DFT results

Within DFT-r2SCAN, SbP$_2$O$_6$F [C2/c] is found to have an electron effective mass m$_n$* (density of states) of 6.5 m_e, an effective conduction band density of states (300 K) of 4.2e+20 cm⁻³, an energy of the next conduction band above the lowest one of 0.00 eV, an effective hole mass of 2.0 m_e, a density-of-states mass m$_d$* for holes of 4.0 m_e and an effective density of states at the valence band edge at room temperature of 2e+20 cm⁻³.
BaAgIn5 [P4/mmm] was studied in DFT-r2SCAN, where its unscreened Drude plasma energy equals 5.47 eV, its smallest principal Drude plasma energy ħω_p equals 4.65 eV, its lowest volume plasmon energy E$_p$ equals 10.96 eV, its −Re(ε)/Im(ε) at a wavelength of 633 nm equals 1.1, its opaque-surface solar absorptance α$_{sol}$ equals 24 % and its T$_{vis}$ of a 10 nm film equals 24 %.
Within DFT-HSE06, CdMg5 [P-62m] is found to have a density of states within about 0.2 eV of the Fermi energy of 0.278 states/eV per atom.
Within r2SCAN+U, BaCr2Nb2O11 [C2] is found to have a V/N of 15 Å3/atom.
Within r2SCAN with HSE06 band edges, a F-for-O substitution ($\mathrm{F_{O}}$) in orthorhombic scandium tungstate (site 8d at 0.17 0.36 0.2) is found to have a (0/+1) defect level above the top of the valence band of 4.24 eV, a (0/+1) defect level below the bottom of the conduction band of 1.51 eV and a (-1/0) defect level above the top of the valence band of 5.31 eV.
Sc$_4$GeAs$_2$Se [P2/m] was studied in DFT-r2SCAN, where its imaginary dielectric function ε$_2$ (interband only) at 3 eV equals 12 and its imaginary dielectric function ε$_2$ (interband only) at 5 eV equals 7.8.
PtAgBa$_2$O$_6$ [I4/m] was studied in DFT-r2SCAN, where its r.m.s. amplitude of thermal vibration of O along the c-axis at T = 298 K equals 0.119 Å and its u$_{rms}$,⊥c(O, 298 K) equals 0.111 Å.
BaSrBiSbO6 [R3] was studied in r2SCAN shifted to the HSE06 gap, where its zero-frequency electronic refractive index equals 2.12, its ion-clamped dielectric constant equals 4.52, its optical constant n at 589 nm equals 2.20, its double refraction at long wavelengths equals 0.052, its birefringence (λ = 589 nm) equals 0.058 and its Abbe number V$_d$ equals 19.
Within DFT-PBEsol, LaScO$_3$ (lanthanum scandium oxide) [R$\bar{3}$c] is found to have a volumetric mass density of 5.889 g cm⁻³, an average nearest-neighbor distance of 2.134 Å, a lattice constant a of 5.740 Å, a length of lattice vector c of 13.75 Å and a mean Sc-site bond distance (CN = 6) of 2.083 Å. Experiment gives LaScO3 (perovskite, Pnma) a density of 5.786 g/cm³ (from unit-cell volume).
the nickel(111) (Fm$\bar{3}$m)/SrZn$_2$P$_2$(0001) (P$\bar{3}$m1) interface was studied in r2SCAN+rVV10 with HSE06 band edges (remark: this method failed a lab check: a barrier's change between two metals on one substrate), where its Schottky barrier Φ$_n$ equals 0.45 eV and its Schottky barrier Φ$_p$ equals 0.99 eV.
Within DFT-r2SCAN, Sn$_2$Ag$_2$Ba [I4/mmm] is found to have a V/N of 27 Å3/atom. When Sn2Ag2Ba (I4/mmm) is measured, the volume is 26.26 Å³/atom (diffraction).
TiCsO$_6$I [P312] (-3% biaxial strain in the (0001) plane, other dimensions held) was studied in PBEsol0, where its calculated VBM–CBM gap equals 4.7 eV.
Holes in ScOCl [Pmmn] was studied in r2SCAN + spin-orbit coupling, where its peak thermoelectric power factor per relaxation time at room temperature equals 23 ×10¹⁰ W/(m K² s), its peak thermoelectric power factor per relaxation time at 600 K equals 45 ×10¹⁰ W/(m K² s) and its peak thermoelectric power factor per relaxation time at 900 K equals 56 ×10¹⁰ W/(m K² s).
Within r2SCAN shifted to the HSE06 gap, HgK$_3$F$_6$ [P2$_1$/c] is found to have a calculated blueshift of the absorption onset from the bandgap of 0.08 eV, a direct absorption edge (α = 10 μm⁻¹) of 3.81 eV, an α$_{direct}$ at λ = 589 nm of 0.00 per μm and an ideal solar cell efficiency for a 0.5 μm thick absorber with direct absorption only of 10.3 %.
Within r2SCAN+rVV10, C7H4CdN4O3 [P21/c] is found to have a hole effective mass at 11° from [101] of 24 m_e and a m$_h$* along b of 25 m_e.
InCo$_5$Ti$_4$ [P4/mmm] was studied in DFT-r2SCAN, where its real permittivity ε′ at 633 nm equals 13 and its absorptive part ε$_2$ of the complex permittivity for 633 nm light equals 22.
Cu2PtPdO4 [P2/m, monoclinic] (uniaxial strain ∥ [001]: -1%) was studied in DFT-r2SCAN, where its distance from Pt to its farthest first-shell neighbor equals 1.918 Å and its average transverse strain equals 0.448 %.
the scandium/germanium(110) interface was studied in r2SCAN with HSE06 band edges, where its Schottky barrier Φ$_n$ equals 0.47 eV and its Schottky barrier Φ$_p$ equals 0.18 eV.
Cu$_4$CaGe$_2$ [R$\bar{3}$m] was studied in DFT-r2SCAN, where its unscreened Drude plasma energy equals 5.35 eV, its smallest principal Drude plasma energy ħω_p equals 2.48 eV, its lowest volume plasmon energy E$_p$ equals 14.28 eV, its −Re(ε)/Im(ε) at a wavelength of 633 nm equals 0.63, its opaque-surface solar absorptance α$_{sol}$ equals 37 % and its T$_{vis}$ of a 10 nm film equals 39 %.
Within DFT-PBEsol, W$_3$NbTa$_2$ [Cmmm] is found to have a formation energy per atom of -0.1 eV/atom.
Within r2SCAN+rVV10, C$_{16}$H$_{14}$N$_2$O$_4$ [P$\bar{1}$] is found to have a H–O nearest-neighbor distance of 1.05 Å, a C–H nearest-neighbor distance of 1.08 Å, a C–O nearest-neighbor distance of 1.23 Å, a C–N nearest-neighbor distance of 1.33 Å and a C–C nearest-neighbor distance of 1.34 Å.
Hf on Zr's site next to Mg on Zr's site in monoclinic ZrO2 [P21/c] was studied in DFT-HSE06 (remark: the host may rearrange around Hf_Zr–Mg_Zr(+1); shallow levels aren't counted), where its max. stable charge state equals 1 e.
BaNi$_2$V$_2$O$_8$ (barium nickel vanadate) [R$\bar{3}$] (at 600 K) was studied in r2SCAN+U, where its κ$_{ph}$ ∥ a equals 2.4 W/m-K, its lattice thermal conductivity along the b axis equals 2.4 W/m-K and its phonon thermal conductivity parallel to c equals 1.2 W/m-K.
TiCrLaCaO$_6$ [Pc] was studied in r2SCAN+U, where its mean atoms-in-molecules (AIM) charge on Ca equals 1.61 e, its mean atoms-in-molecules (AIM) charge on La equals 2.15 e, its mean atoms-in-molecules (AIM) charge on Cr equals 1.88 e, its mean atoms-in-molecules (AIM) charge on Ti equals 2.36 e and its mean atoms-in-molecules (AIM) charge on O equals -1.33 e.